Simulation summary

* CaAlCmO4 in I4mm: r2SCAN formation enthalpy -3.40 eV/atom
* Cr4AlCuS8 in F-43m: r2SCAN formation enthalpy -1.07 eV/atom
* AlGaZnTe2Se2 in P1: r²SCAN+rVV10 formation enthalpy -0.67 eV/atom
* Sr3ScAlN4 in Pnna: r²SCAN+rVV10 formation enthalpy -1.31 eV/atom
* Ta3Te4Se2 in P3m1: r²SCAN+rVV10 formation enthalpy -0.55 eV/atom
* Y3SbTe2 in I4/mmm: r²SCAN+rVV10 formation enthalpy -1.53 eV/atom
* NbTi5CN5 in P3m1: LDA (remark: doubtful: it includes the strain energy of another functional's geometry) formation enthalpy -1.82 eV/atom
* Pt3NiY4 in Pmm2: r2SCAN formation enthalpy -1.10 eV/atom
* FeCrP2 in Pmn2_1: r2SCAN formation enthalpy -0.46 eV/atom
* chalcopyrite GaCuSe2 in I-42d: HSE06 formation enthalpy -0.64 eV/atom [experiment: formation enthalpy -316.6 kJ/mol]
* ZnMgTe2 in Pmn2_1: r²SCAN+rVV10 formation enthalpy -0.77 eV/atom
* ScCdRbTe3 in Cmcm: r²SCAN+rVV10 formation enthalpy -1.14 eV/atom
* Ga3Cr2Si in C2/m: r2SCAN formation enthalpy -0.04 eV/atom
* Ni6WTa in Pmm2: r2SCAN formation enthalpy -0.21 eV/atom
* alpha-GeSe in Pnma: r2SCAN formation enthalpy -0.20 eV/atom [experiment: formation enthalpy -50.3 kJ/mol (298.15 K, fluorine combustion calorimetry)]
* Zr2Ti2IrCu in Pmm2, 2 + 2 superlattice: PBEsol formation enthalpy -0.34 eV/atom
* YC in Pna2_1: r²SCAN+rVV10 formation enthalpy -0.43 eV/atom
* C8H14N2O2 in P-1: r²SCAN+rVV10 formation enthalpy -0.21 eV/atom
* PbKPS4 in Pnma: r²SCAN+rVV10 formation enthalpy -0.82 eV/atom
* Tl2SrSe2O8 in R-3m: LAK (remark: doubtful: it includes the strain energy of another functional's geometry) formation enthalpy -1.46 eV/atom
* ZnGa2SiO6 in Imma: r2SCAN formation enthalpy -2.26 eV/atom
* B2 RuSc in Pm-3m: vdW-DF2 formation enthalpy -0.67 eV/atom [experiment: formation enthalpy -89 kJ/mol (powder, direct synthesis calorimetry)]
* PbGe2Cl6 in C2/c: r²SCAN+rVV10 formation enthalpy -1.06 eV/atom
* Zn5TeSe4 in I-4m2: r2SCAN formation enthalpy -0.78 eV/atom